Calculated properties

1. K2CuP (Cmcm): PBEsol (remark: without LO-TO splitting) highest Γ-point phonon frequency 354 cm⁻¹
2. Na₂CaTiO₄ (I4̄2m): at 0 K, r2SCAN max. clamped EO coefficient rij 2.55 pm/V, largest clamped electro-optic figure of merit n³r/ε with ε along the field 1.91 pm/V, clamped Pockels figure of merit n³r maximised over direction 12.1 pm/V
3. Rb₂CdO₂ (Pbcn): r2SCAN volume per atom 21.2 A^3/atom
4. Y2C (R-3m), +4.5% biaxial strain in the (0001) plane: r2SCAN volume per atom 24.8 A^3/atom; vs observed: unstrained Y2C (R-3m): volume 22.71 Å³/atom (diffraction)
5. Rb3LuGe3O9 (P212121): r2SCAN (remark: without LO-TO splitting) highest Γ-point phonon frequency 925 cm⁻¹
6. BAs (dopant: Be, doping density: 10^19/cm³, growth: 900 °C at anion share 0.7): r2SCAN log₁₀ of the hole density in cm⁻³ 19.00, acceptor ionization energy EA 0.0464 eV, dopant supersaturation -0.247 eV
7. Sr₂(BH₄)I₃ (Pm): LDA, static, by perturbation theory zero-frequency second-order non-linear optical coefficient d of the powder 2.17 pm/V, largest static nonlinear optical coefficient d for parallel polarisations 3.16 pm/V
8. germanium-I: LDA Poisson's ratio from the Hill-averaged bulk and shear moduli 0.218, polycrystalline longitudinal sound velocity 5.056 km s⁻¹, vt (polycrystal) 3.037 km s⁻¹, Debye temperature from elastic constants 355.9 K; vs observed: Poisson's ratio 0.278 (diamond cubic, 125 to 375 K), longitudinal speed of sound 5400 m/s, transverse speed of sound 3.1 km/s (293 K), Debye temperature 360 K (3-layer polytype, calorimetric, fitted where Cm = half of 3R)
9. LaYBi (I4/mmm): r2SCAN volume per atom 33.0 A^3/atom
10. Gd₂Re₂Be₁₅ (R3̄m): r2SCAN magnetization M 0.00 μB per atom
11. NbNi₂ZnSb₂ (I4̄2d): r2SCAN density ρ 8.18 g/cm^3, atomization energy per atom 3.98 eV per atom, total density of states (TDOS) at EF 0.79 per eV per atom
12. thorium dichloride (R3̄m): r2SCAN+rVV10 magnetization M 0.00 μB per atom
13. L12 ScIn₃: LDA (remark: doubtful) mean carrier speed at the Fermi energy 6.414 10⁵ m/s
14. RaHfF₆ (R3̄m): HSE06 calculated minimum direct band gap 9.24 eV
15. Sr4MnRuO8 (Cmmm): r2SCAN+U density ρ 5.48 g/cm^3, E_compound − E_competing phases -15 meV per atom
16. NdNi₄Al (Cmmm), element: Ni: r2SCAN, with a core hole average Ni 2p3/2 binding energy (core-hole method) 852.27 eV, ΔEB of Ni 2p3/2 (max − min over sites) 0.03 eV
17. K₄PtAu₂ (R3̄m): HSE06 calculated minimum direct band gap 1.48 eV, density ρ 4.82 g/cm^3
18. Al₃AsO₆ (P3̄): r2SCAN electronic part of the relative permittivity (εel) 3.18
19. Sc2O3 (P-3m1): PBEsol calculated min. direct gap 3.873 eV; vs observed: Sc2O3 (Ia-3): band gap 6.0 eV (approximate)
20. RbNbCl6 (C2/c): PBE density ρ 2.29 g/cm^3, E_compound − E_competing phases -24 meV per atom, atomization energy per atom 3.59 eV per atom
21. NaBa₂Ag₃S₄ (P4̄m2): r2SCAN magnetization M 0.00 μB per atom
22. CaVO3 (P4mm): r2SCAN+U density ρ 4.05 g/cm^3, E_compound − E_competing phases 66 meV per atom; vs observed: CaVO3 (perovskite type, Pnma): density 4.291 g/cm³ (X-ray cell volume)
23. Sr₃TeS₂ (P3̄m1): r2SCAN magnetization M 0.00 μB per atom
24. B₄As₃N (P4̄3m): r2SCAN volume per atom 11.5 A^3/atom